crystal	space group	system	experiment	functional	remark	calculated energy band gap [eV]
tetragonal CoLiF₄	#109	-	-	r2SCAN+U	-	2.22
θ-TaN	#187	ε_[11̄00] = +1.5%, uniaxial	unstrained TaN (ε, hexagonal, P-62m): band gap = 0 eV (a metal, no gap)	DFT (PBEsol)	-	0.00
vacancy-ordered double perovskite Cs₂TeI₆	-	-	optical gap = 1.59 eV (UV-vis reflectance)	optB86b-vdW	-	1.19
tetragonal BiLi₄Ag₂Sb	#129	+1% [100] uniaxial strain, lateral dimensions fixed	-	DFT-LDA	-	0.00
rhombohedral WScO₃F₃	#146	-	-	G0W0 with spin-orbit coupling	-	6.48
LuYAl2O6	R32	at 1.5 GPa	-	HSE06@PBE	-	7.22
tetragonal AlSbO₄	#82	-	-	hybrid DFT (HSE06)	-	5.07
tetragonal GaPt₂Mg	#123	-	-	DFT (r2SCAN)	-	0.00
cubic CaF₂	#225	-	band gap = 11.92 eV	DFT (PBE)	-	7.12
cubic Fe₄TiHf	#216	-	-	DFT (r2SCAN)	-	0.00
rhombohedral AuSr₄N₂I	#166	-	-	hybrid DFT (HSE06)	-	1.36
BaSiN2	Cmce	-	band gap = 4.1 eV (powder, diffuse reflectance)	hybrid DFT (HSE06)	-	4.14
trigonal GeBi₂Sb₂Te₇	#156	-1.6% (0001) biaxial strain	-	optB88-vdW	-	0.45
Sr2Pt2In	C2/c	-	-	DFT (r2SCAN)	-	0.00
tetragonal B₂PSb	#115	at a pressure of 4 GPa	-	GW (G0W0 from PBEsol)	-	1.07
rhombohedral Sm₂O₃	#148	-	Sm2O3 (phase not stated): band gap = 5.0 eV	hybrid DFT (HSE06)	4f levels left out	5.30
cubic AlCo	#198	ε_[001] = +1%, uniaxial	unstrained AlCo (Pm-3m): band gap = 0 eV (metallic, no gap)	DFT (PBEsol)	-	0.00
cubic TiBaO₃	#221	-	band gap = 3.41 eV (thermal gap from high-temperature equilibrium conductivity (above 600 C), conductivity minimum vs PO2)	GW (G0W0 from LDA)	-	3.08
Sr3MgNb2O9	P-3m1	-0.5% uniaxial strain along [11-20]	-	RPBE	-	2.79
tetragonal Lu₂CaSe₄	#141	-	-	DD-r2SCANH with spin-orbit coupling	-	2.90
rhombohedral Cd₂SSe	#160	R3m configuration, 12% heteroatomic pairs	-	DFT (PBE)	-	0.51
tetragonal NbRhBa₂O₆	#123	-	-	hybrid DFT (HSE06)	-	1.37
cubic AuI	#216	-	-	HSE03	-	0.48
CuAu-ordered GaCuS₂	-	-	GaCuS2 (chalcopyrite, I-42d): band gap = 2.5 eV (298 K, direct)	DD-r2SCANH with spin-orbit coupling	-	1.81